DFT results

LaMg5Ga2 in Immm, no. 71, (010) surface plane
functional: r2SCAN+rVV10
E_surf: 0.94 J/m2

LiNbO3 (lithium niobate) in Pna21, no. 33
functional: HSE06
high-frequency dielectric constant: 4.49
min ω_opt(Γ): 74 cm^-1
max. Gamma-point phonon frequency (incl. LO/TO splitting): 925 cm^-1
measured: LiNbO3 (R3c): electronic permittivity = 4.5 (single crystal, at 1060 nm, square of refractive index at 1.06 um)

TiPtSi in Pnma, no. 62
functional: r2SCAN
a: 6.356 angstrom
unit cell dimension b: 3.795 angstrom
unit cell dimension c: 7.351 angstrom
ρ_calc: 10.15 g/cm³
avg. NN distance rNN: 2.470 angstrom
closest interatomic contact involving platinum: 2.387 angstrom
measured: a = 6.336, b = 3.802, c = 7.337 Å (powder XRD, on the paper's own axes)

Fe2MoO6 in C2/c, no. 15
functional: r2SCAN+U
largest atom-resolved magnetic moment: 3.85 μ_B
μ_0M_s: 0.00 T
energy of the lowest non-ferromagnetic order relative to the ferromagnetic state: -121.6 meV per magnetic atom